DFT results

We ran r²SCAN+U on Mn1 Ni1 O6 Sc2 (P2_1/c) and found that its bulk elastic modulus is 201 GPa.

When Ga1 Mo1 Sb1 Se5 (P-3) is calculated with r²SCAN+rVV10, the formation energy per atom is -0.54 eV/atom.

When CaYRhPt (P4mm) is calculated with r2SCAN meta-GGA, the volume per atom is 20.5 Å³ per atom.

We ran r2SCAN meta-GGA on Fe4 Mn3 (I4/mmm) and found that its Im ε_inter at ħω = 0.5 eV is 64, its Im ε_inter at ħω = 0.75 eV is 66, its Im ε_inter at ħω = 1 eV is 43, its Im ε_inter at ħω = 1.25 eV is 38, its Im ε_inter at ħω = 1.5 eV is 37 and its Im ε_inter at ħω = 2 eV is 29.

We ran r2SCAN meta-GGA on Co3 Mn2 Si1 (Cmmm) and found that its modulus of rigidity (G) is 124 GPa, its Young's modulus E is 310 GPa, its Poisson's ratio (μ) is 0.25, its crystallographic density Dx is 7.81 g cm⁻³, its bulk modulus is 210 GPa and its elastic anisotropy (universal index) is 0.50.

When TlBiS2 (R-3m) is calculated with HSE06+D3, the a is 4.048 Å and the c is 21.854 Å. Experimentally, it has a = 4.104, c = 21.872 Å (295 K, diffraction).

We ran HSE06 hybrid DFT on sulvanite Cu3NbTe4 (P-43m) and found that its calculated Eg is 1.52 eV.

We ran r2SCAN meta-GGA on Au1 O2 Sc1 (R-3m) (at T = 600 K) and found that its single-grain lattice thermal conductivity κl (a axis, 100 nm grain) is 5.6 W/(m K), its lattice thermal conductivity along the b axis within a single 100 nm grain is 5.6 W/(m K) and its phonon thermal conductivity in the c direction inside one 100 nm grain is 6.4 W/(m K).

When As1 S1 Te2 Y4 (P2/m) is calculated with r²SCAN+rVV10, the modulus of rigidity (G) is 47.5 GPa, the Young's modulus E is 118 GPa, the Poisson's ratio (μ) is 0.25, the crystallographic density Dx is 5.79 g cm⁻³, the bulk modulus is 77.5 GPa and the elastic anisotropy (universal index) is 1.1.

When Ni2Rh3O8 (C2/m) is calculated with r²SCAN+U, the modulus of rigidity (G) is 62.5 GPa, the Young's modulus E is 164 GPa, the Poisson's ratio (μ) is 0.31, the crystallographic density Dx is 6.51 g cm⁻³, the bulk modulus is 134 GPa and the elastic anisotropy (universal index) is 0.75.

When a calcium-on-gallium substitution next to interstitial lithium in gallium nitride is calculated with HSE06 hybrid DFT, the E_bind (energy released on pairing) for (Ca_Ga–Li_i) (q = +1) from Ca_Ga (q = 0) + Li_i (q = +1) is 0.31 eV and the E_bind (energy released on pairing) for (Ca_Ga–Li_i) (q = 0) from Ca_Ga (q = -1) + Li_i (q = +1) is 0.52 eV.

We ran r²SCAN+rVV10 on C19H15NO2 (P-1) and found that its number of electrons in occupied 2p states per N atom is 3.4 and its band center ε_2p − E_VBM of occupied N states is -6.02 eV.

We ran r²SCANh on O4 Po1 Ti1 (P2_12_12) and found that its total magnetic moment per atom is 0.00 μB/atom.

We ran HSE06 with spin–orbit coupling on electron carriers in N7 P3 Sr3 (P2/c) and found that its thermoelectric power at 900 K and a carrier density of 1e+18 cm⁻³ is -763 μV K⁻¹, its thermoelectric power at 900 K and a carrier density of 1e+19 cm⁻³ is -565 μV K⁻¹, its thermoelectric power at 900 K and a carrier density of 1e+20 cm⁻³ is -366 μV K⁻¹ and its thermoelectric power at 900 K and a carrier density of 1e+21 cm⁻³ is -169 μV K⁻¹.

We ran r2SCAN meta-GGA on Ge2 La1 Ni2 Sc1 (P-3m1) and found that its average interband dielectric loss factor ε″ over the 800–2500 nm band is 19.

We ran r2SCAN meta-GGA on C1 Er2 Fe2 Si2 (C2/m) and found that its second-order elastic constant C11 is 184 GPa, its second-order elastic constant C12 is 93.0 GPa, its second-order elastic constant C13 is 54.4 GPa, its second-order elastic constant C22 is 246 GPa, its second-order elastic constant C23 is 46.7 GPa and its second-order elastic constant C33 is 206 GPa.